BiSbTeSe2 in R3m by r2SCAN with spin-orbit coupling => r²SCAN band gap including spin–orbit coupling 0.17 eV [experiment: BiSbTeSe2 (tetradymite solid solution, R-3m): band gap = 0.3 eV (77 K, scanning tunneling spectroscopy)]